First-principles data

trigonal lithium hexafluorozirconate / HSE06 / cell volume per atom: 11.2 Å³ per atom; vs lab value: volume = 11.12 Å³/atom (diffraction)
MnRu₄Pb₃ (#139) / MACE-MPA-0 (machine-learned potential) / cell volume per atom: 17.2 Å³ per atom
Mg₃In₂ (#166) / r2SCAN / cell volume per atom: 23.3 Å³ per atom
PdNiSn2 (P4/mmm) / r2SCAN / cell volume per atom: 17.2 Å³ per atom
Hf₀.₈₅₇Mo₀.₁₄₃S₂ (#164), random mixed crystal / r2SCAN+rVV10 / cell volume per atom: 21.8 Å³ per atom
Cu4O(SeO3)3 (P-1) / r2SCAN+U / cell volume per atom: 14.3 Å³ per atom
Rh₅Pt (#65) / r2SCAN / cell volume per atom: 14.0 Å³ per atom
Cs₂CdSeS (#46) / HSE06 / cell volume per atom: 37.4 Å³ per atom
KPSe₂S (#71) / r2SCAN+rVV10 / cell volume per atom: 27.6 Å³ per atom
CaMgSn (#129) / PBEsol / cell volume per atom: 26.8 Å³ per atom; vs lab value: CaMgSn (Pnma): volume = 26.68 Å³/atom (diffraction)
SrLaIn₆ (#25) / r2SCAN / cell volume per atom: 28.2 Å³ per atom
Os₄Al₃Si (#123) / r2SCAN / cell volume per atom: 13.2 Å³ per atom
In₂BN₂P (#44) / r2SCAN / cell volume per atom: 14.3 Å³ per atom
K₂Cd(CO₃)₂ (#166) / r2SCAN / cell volume per atom: 13.3 Å³ per atom
Lu₂RhCuGe₄ (#38), under uniaxial strain of -3% in the [010] direction / r2SCAN / cell volume per atom: 17.9 Å³ per atom
WMn₃B₄ (#11) / r2SCAN / cell volume per atom: 9.1 Å³ per atom
Hf₃Si₂₁N₃₂ (#174) / r2SCAN / cell volume per atom: 10.8 Å³ per atom
wurtzite cadmium oxide (#186) / SevenNet-0+D3(BJ) (machine-learned potential) / cell volume per atom: 16.6 Å³ per atom; vs lab value: CdO (Fm-3m): volume = 12.95 Å³/atom (diffraction)
Mg₃FeCr₈O₁₆ (#1) / r2SCAN+U / cell volume per atom: 10.4 Å³ per atom
NiHCl₄ (#2) / r2SCAN+U+rVV10 / cell volume per atom: 21.5 Å³ per atom
Hg₄Cd₃Se₂Te₅ (#160) / PET-OMat-S (machine-learned potential) / cell volume per atom: 34.9 Å³ per atom
barium hexaboride (#221) / RPBE / cell volume per atom: 11.3 Å³ per atom; vs lab value: volume = 11.11 Å³/atom (diffraction)
LiRh₂In (#225) / r2SCAN+SOC / cell volume per atom: 14.8 Å³ per atom
CuMg₂AlTe₄ (#121) / r2SCAN+rVV10 / cell volume per atom: 30.1 Å³ per atom
In5Sb3S3 (Pmm2) / PET-OMat-S (machine-learned potential) / cell volume per atom: 34.6 Å³ per atom
C₁₁H₈Br₂N₄ (#9) / r2SCAN+rVV10 / cell volume per atom: 11.3 Å³ per atom
KRbH2F4 (I422) / LDA / cell volume per atom: 13.2 Å³ per atom
SnB₂TiO₆ (#148), -0.8% (11-20) biaxial strain / MACE-MPA-0 (machine-learned potential) / cell volume per atom: 11.3 Å³ per atom
NaFe₂Rh₃O₈ (#212) / r2SCAN+U / cell volume per atom: 11.0 Å³ per atom
ScTi₃O₆ (#12) / r2SCAN+U / cell volume per atom: 11.6 Å³ per atom
RhPt₅Sn₂ (#55) / r2SCAN / cell volume per atom: 16.1 Å³ per atom
Li₂HgSnTe₄ (#121) / r2SCAN+rVV10 / cell volume per atom: 32.2 Å³ per atom